The first ionization potential is 534 kJ/mol for cerium (Ce), 1314 kJ/mol for oxygen (O), 479 kJ/mol for Lr, 941 kJ/mol for selenium (Se), 549 kJ/mol for strontium (Sr) and 1086 kJ/mol for carbon (C).